Simulation summary

1. Ba2ScO3F [P4/nmm]: SG4 volume per atom 16.4 A^3/atom
2. MnCo [Pmma], at 4 GPa: hybrid DFT (HSE06) volume per atom 9.7 A^3/atom
3. TiAl0.75Ga0.25 [P4/mmm], random alloy: DFT (r2SCAN) volume per atom 15.9 A^3/atom
4. CsHg<sub>2</sub>AlSe<sub>4</sub> [I222]: r²SCAN+rVV10 volume per atom 31.4 A^3/atom
5. dry ice (CO<sub>2</sub>), +1.5% uniaxial strain along [110]: rev-vdW-DF2 volume per atom 14.3 A^3/atom [measured: unstrained CO2 (Pa-3): volume = 14.82 Å³/atom (150 K, diffraction)]
6. orthorhombic Al2Cu2PtRu [Fmm2, No. 42]: hybrid DFT (HSE06) volume per atom 14.1 A^3/atom
7. Ti<sub>5</sub>Ag<sub>3</sub> [P-4m2]: DFT (r2SCAN) volume per atom 16.9 A^3/atom
8. GaTaO<sub>4</sub> [Cmmm]: hybrid DFT (HSE06) volume per atom 10.9 A^3/atom
9. ScGe [Cmcm], -0.8% biaxial strain in the (001) plane: DFT (LDA) volume per atom 17.8 A^3/atom
10. Hf<sub>3</sub>Co<sub>2</sub>Ir [Cmmm]: DFT (r2SCAN) volume per atom 16.5 A^3/atom
11. Ba<sub>3</sub>Fe<sub>2</sub>SnO<sub>9</sub> [P-3m1]: MACE-MPA-0 (machine-learned potential) volume per atom 13.7 A^3/atom
12. α-MgH2 [P42/mnm]: DFT (PBE) volume per atom 10.2 A^3/atom [measured: volume = 10.27 Å³/atom (diffraction)]
13. MgAg<sub>2</sub>SiS<sub>4</sub> [P-42m]: DFT (PBEsol) volume per atom 21.0 A^3/atom
14. Zn<sub>2</sub>HgS<sub>2</sub>Te [I-4m2], at 3 GPa: DFT (r2SCAN) volume per atom 23.5 A^3/atom
15. Ag<sub>4</sub>Se [P2<sub>1</sub>/c]: r²SCAN+rVV10 volume per atom 18.5 A^3/atom
16. BaLuTe<sub>2</sub>Br [P4/mmm]: DFT (LDA) volume per atom 34.2 A^3/atom